Experiment gives ZnO (P63mc) a highest zone-centre phonon of 551.7 cm⁻¹ (single crystal, 10 K, inelastic neutron scattering). When zinc-blende ZnO is calculated with LDA (remark: without LO-TO splitting), the highest-frequency Γ mode without LO–TO splitting is 409 cm^-1. Measurements on TeO2 (P41212) find a highest zone-centre phonon of 786 cm⁻¹ (at 85 K, by Raman scattering, on a single crystal). When gamma-TeO2 in P212121 is calculated with r2SCAN (remark: without LO-TO splitting), the highest-frequency Γ mode without LO–TO splitting is 812 cm^-1. When AlTe (aluminum monotelluride) in Fm-3m, no. 225 ([001] axis strained uniaxially by -1.5%) is calculated with HSE06 (remark: without LO-TO splitting), the highest-frequency Γ mode without LO–TO splitting is 172 cm^-1. We ran r2SCAN on O8PbSi3 in P2/m, no. 10 (remark: without LO-TO splitting) and found that its highest-frequency Γ mode without LO–TO splitting is 925 cm^-1. We ran PET-OMAD-S (machine-learned potential) on Br4Cl2HfTl2 in C2/m, no. 12 (remark: without LO-TO splitting) and found that its highest-frequency Γ mode without LO–TO splitting is 294 cm^-1. We ran PBEsol on Al2Bi2In3 in C2/m, no. 12 (remark: without LO-TO splitting) and found that its highest-frequency Γ mode without LO–TO splitting is 327 cm^-1. We ran HSE06 on Ba4Se3 in R-3m (remark: without LO-TO splitting) and found that its highest-frequency Γ mode without LO–TO splitting is 139 cm^-1. When Na2Pb2S3 in C2/m, no. 12 ([001] axis strained uniaxially by +0.75%) is calculated with r2SCAN (remark: without LO-TO splitting), the highest-frequency Γ mode without LO–TO splitting is 258 cm^-1. We ran PET-OMAD-S (machine-learned potential) on TaVNi6 in Cmmm (+1% uniaxial strain along [100]) (remark: without LO-TO splitting) and found that its highest-frequency Γ mode without LO–TO splitting is 276 cm^-1. We ran r2SCAN+rVV10 on Ca2Se4SnSr in P2/m, no. 10 (remark: without LO-TO splitting) and found that its highest-frequency Γ mode without LO–TO splitting is 221 cm^-1. We ran PBEsol on TiTaMo6 in Amm2 (remark: without LO-TO splitting) and found that its highest-frequency Γ mode without LO–TO splitting is 295 cm^-1. When Cu4NiZr in F-43m, no. 216 is calculated with EAM (force field) (remark: without LO-TO splitting), the highest-frequency Γ mode without LO–TO splitting is 408 cm^-1. When NiO8P2Ti in R3, no. 146 is calculated with r2SCAN+U (remark: without LO-TO splitting), the highest-frequency Γ mode without LO–TO splitting is 1274 cm^-1. We ran PET-OMat-S (machine-learned potential) on ferroelectric lithium tantalate in R3c, no. 161 ([0001] axis strained uniaxially by -1.5%) (remark: without LO-TO splitting) and found that its highest-frequency Γ mode without LO–TO splitting is 894 cm^-1. We ran r2SCAN on Dy2HfS5 in Pnma (remark: without LO-TO splitting) and found that its highest-frequency Γ mode without LO–TO splitting is 367 cm^-1. When CGeSi10 in P3m1, no. 156 ((11-20) in-plane biaxial strain of +0.75%) is calculated with MACE-MPA-0 (machine-learned potential) (remark: without LO-TO splitting), the highest-frequency Γ mode without LO–TO splitting is 628 cm^-1. Experiment gives unstrained SiC (3-layer polytype, F-43m) a highest zone-centre phonon of 795 cm⁻¹ (Raman). When 6H-silicon carbide ((11-20) in-plane biaxial strain of +1%) is calculated with r2SCAN (remark: without LO-TO splitting), the highest-frequency Γ mode without LO–TO splitting is 933 cm^-1. When Zr8Fe3Ni in P422 is calculated with r2SCAN (remark: without LO-TO splitting), the highest-frequency Γ mode without LO–TO splitting is 263 cm^-1. When ReO3-type tungsten trioxide ((111) in-plane biaxial strain of +1.2%) is calculated with HSE06 (remark: without LO-TO splitting), the highest-frequency Γ mode without LO–TO splitting is 571 cm^-1. When BaO12Sc2Se4 in P-1, no. 2 is calculated with r2SCAN (remark: without LO-TO splitting), the highest-frequency Γ mode without LO–TO splitting is 882 cm^-1. When CaP2Zn2 in P-3m1, no. 164 is calculated with r2SCAN (remark: without LO-TO splitting), the highest-frequency Γ mode without LO–TO splitting is 303 cm^-1. As measured, unstrained GaTe (monoclinic layered, C2/m) has a highest zone-centre phonon of 280 cm⁻¹ (300 K, Raman spectroscopy). When rock-salt gallium telluride (+2.25% biaxial (001) strain at constant perpendicular cell length) is calculated with optPBE-vdW (remark: without LO-TO splitting), the highest-frequency Γ mode without LO–TO splitting is 76 cm^-1. We ran r2SCAN on CaMo2O5 in P21/m, no. 11 ((100) in-plane biaxial strain of +1.5%) (remark: without LO-TO splitting) and found that its highest-frequency Γ mode without LO–TO splitting is 845 cm^-1. We ran optB88-vdW on ScLiO2 in P63/mmc (remark: without LO-TO splitting) and found that its highest-frequency Γ mode without LO–TO splitting is 936 cm^-1.